CuKS4Tb2 (space group Cmcm) by r2SCAN+rVV10 => average volume per atom 22.5 Å^3/atom; vs experiment: volume = 22.82 Å³/atom (diffraction)
Cu2NiP4PtSr4 (space group Imm2), -1% biaxial strain parallel to (001) by MACE-MPA-0 (machine-learned potential) => average volume per atom 20.8 Å^3/atom